First-principles data

- SnAg₃ (Pm-3m): PBE atomic volume 19.5 Å³/atom; vs measured: SnAg3 (Pmmn): volume = 18.49 Å³/atom (diffraction)
- zinc-blende BP (F-43m), at 5 GPa: PBEsol atomic volume 11.2 Å³/atom; vs measured: BP (F-43m) at ambient pressure: volume = 11.68 Å³/atom (diffraction)
- NbMoGe4 (P4/mmm): PET-OMat-S (machine-learned potential) atomic volume 16.0 Å³/atom
- NiFe₃Sr₂As₄ (P-1): r2SCAN atomic volume 19.5 Å³/atom